{"formula": "lithium manganese oxide", "sg": "Imma", "xc": "r2SCAN+U", "mass density [g/cm3]": 4.26, "measured": "LiMn2O4 (spinel, Fd-3m): density = 4.2 g/cm³ (theoretical (X-ray) density)"}
{"formula": "Pt2SSe3", "sg": "Pm", "case": "sheet, 2 layers", "xc": "r2SCAN+D3(BJ)", "energy of cleavage [J m-2]": 0.46}
{"formula": "fcc titanium", "case": "(001) slab, 12.2 Å film", "xc": "r2SCAN", "remark": "doubtful: it includes the strain energy of another functional's geometry", "γ_surf [J m-2]": 1.77, "measured": "Ti (phase not stated): mean surface energy = 1.69 J/m² (solid-vapor, at the melting point)"}
{"formula": "Ca2MgF6", "sg": "P312", "xc": "r2SCAN", "mean atomic volume [Å³/atom]": 13.9}
{"formula": "Ra2Pt2H", "sg": "P-6m2", "xc": "r2SCAN", "mean atomic volume [Å³/atom]": 28.8}
{"formula": "Pd2CuIn", "sg": "P-6m2", "case": "on the lattice of Ag2CuIn", "xc": "r2SCAN", "average vF [10⁵ m/s]": 6.568, "Drude plasma energy ħω_p averaged over directions [eV]": 5.700, "ωp (basal plane) [eV]": 5.627, "free-carrier plasma energy in the c direction [eV]": 5.844, "product of resistivity and electron mean free path, averaged over directions [10⁻¹⁶ Ω m²]": 11.29, "product of resistivity and electron mean free path in the ab plane [10⁻¹⁶ Ω m²]": 10.87}
{"formula": "TiRe", "sg": "Pm-3m", "case": "(210) surface", "xc": "PBE", "γ_surf [J m-2]": 2.85}
{"formula": "SnSSe", "sg": "Imma", "xc": "r2SCAN+rVV10", "calculated energy gap [eV]": 0.64, "measured": "SnSSe (alloy, P-3m1): band gap = 1.59 eV (nanostructure, diffuse reflectance)"}
{"formula": "marcasite-type ruthenium diarsenide", "case": "-2.25% biaxial strain in the (100) plane, other dimensions held", "xc": "PBEsol", "mean nearest-neighbour (NN) spacing [Å]": 2.391, "minimum first-shell coordination distance d_min of Ru [Å]": 2.391, "first-shell Ru bond distance (max.) [Å]": 2.443}
{"formula": "Al1 Ta1", "sg": "P4/mmm", "xc": "LDA", "N(E) within ~0.2 eV of EF [states/eV per atom]": 0.342, "average vF [10⁵ m/s]": 5.506}
{"formula": "A15 V3Pd", "xc": "LDA", "formation energy per atom [eV per atom]": -0.16}
{"formula": "Bi1 Na1 O2", "sg": "C2/c", "xc": "r2SCANh", "calculated energy gap [eV]": 2.13}
{"formula": "PbSiP2", "sg": "P3m1", "case": "-0.8% biaxial strain in the (0001) plane", "xc": "HSEsol", "calculated energy gap [eV]": 0.60}
{"formula": "In1 Pd2 Sc2", "sg": "Cmmm", "xc": "r2SCAN", "mass density [g/cm3]": 7.09, "decomposition energy (negative if stable) [meV/atom]": 59, "E_coh [eV per atom]": 4.54, "D(EF) [per eV per atom]": 0.44}
{"formula": "wurtzite beryllium selenide", "sg": "P6_3mc", "xc": "PBEsol", "lowest zone-centre optic mode frequency (negative when imaginary) [cm-1]": 94.91, "one-third of the trace of the high-frequency dielectric tensor": 6.121, "measured": "BeSe (F-43m): electronic permittivity = 6.1"}
{"formula": "C6 La2 Sb1", "sg": "R-3m", "xc": "r2SCAN+rVV10", "mass density [g/cm3]": 5.47, "E_coh [eV per atom]": 6.83, "D(EF) [per eV per atom]": 0.28}
{"formula": "rock-salt NaCl", "sg": "Fm-3m", "case": "(001) surface, 14.0 Å film", "xc": "PBEsol", "valence band maximum below the vacuum level [eV]": 6.70, "measured": "NaCl (Fm-3m): surface ionisation energy = 9 eV"}
{"formula": "cooperite (platinum(II) sulfide)", "case": "at 2.5 GPa", "xc": "PBEsol", "elastic stiffness coefficient c33 [GPa]": 349.2, "elastic stiffness coefficient c44 [GPa]": 26.26, "Poisson's ratio from the Hill-averaged bulk and shear moduli": 0.407, "longitudinal acoustic velocity (polycrystalline average) [km s⁻¹]": 4.410, "transverse sound velocity vt of the polycrystalline aggregate [km s⁻¹]": 1.748, "θD from the mean sound velocity [K]": 225.2}
{"formula": "CuCl", "sg": "Fm-3m", "xc": "r2SCAN", "formation energy per atom [eV per atom]": -0.40, "measured": "CuCl (F-43m): formation enthalpy = -137.2 kJ/mol, or -0.711 eV/atom"}
{"formula": "N1 O4 P1 V2", "sg": "Cc", "xc": "r2SCAN+rVV10", "magnetization M [μB/atom]": 0.00}
{"formula": "N4 V1 W3", "sg": "P-6m2", "xc": "PET-OMAD-S (machine-learned potential)", "mean atomic volume [Å³/atom]": 9.7}
{"formula": "Cs1 Cu3 Se2", "sg": "P-3m1", "xc": "PBE", "magnetization M [μB/atom]": 0.00}
{"formula": "ordered Cs0.8Rb0.2Br", "sg": "Immm", "xc": "HSEsol", "calculated energy gap [eV]": 5.43}
{"formula": "Cl4 Fe1 Rb2", "sg": "I4/mmm", "xc": "r2SCAN+U+rVV10 fit to orders, mean field", "Néel temperature in the mean-field approximation from a fit to the energies of magnetic configurations [K]": 162}
{"formula": "B1 H1 S1", "sg": "P2_13", "xc": "r2SCAN", "formation energy per atom [eV per atom]": -0.33}
{"formula": "As1 Ge1 V1", "sg": "P4/nmm", "xc": "r2SCAN", "mean atomic volume [Å³/atom]": 15.2}
{"formula": "In1 Mg1 Pt2", "sg": "Fm-3m", "case": "wavelength: 633, thickness: 10", "xc": "PBEsol, from the optical spectrum", "ωp,intra [eV]": 7.63}
{"formula": "Hf1 S2 Se2 Sn1", "sg": "Pm", "case": "ultrathin sheet, 2 layers", "xc": "PBE+D3(BJ)", "energy of cleavage [J m-2]": 0.36}
{"formula": "Hg2 Te3 Zn1", "sg": "P3m1", "xc": "PBEsol", "mean atomic volume [Å³/atom]": 32.3}
{"formula": "Li1 Rb1 S1", "sg": "P4/nmm", "xc": "HSE06", "calculated energy gap [eV]": 3.95}
{"formula": "Al3 N1 P2", "sg": "P3m1", "xc": "PBEsol+D3(BJ)", "remark": "doubtful: the gap is so narrow that the bands may be crossed or inverted", "calculated minimum vertical band gap [eV]": 0.098}
{"formula": "dicalcium magnesium disilicate", "sg": "P-42_1m", "xc": "HSE06", "calculated energy gap [eV]": 6.26, "measured": "optical gap = 7.0 eV (roughly, between 10 K and room temperature, from the excitation spectra of Eu²⁺)"}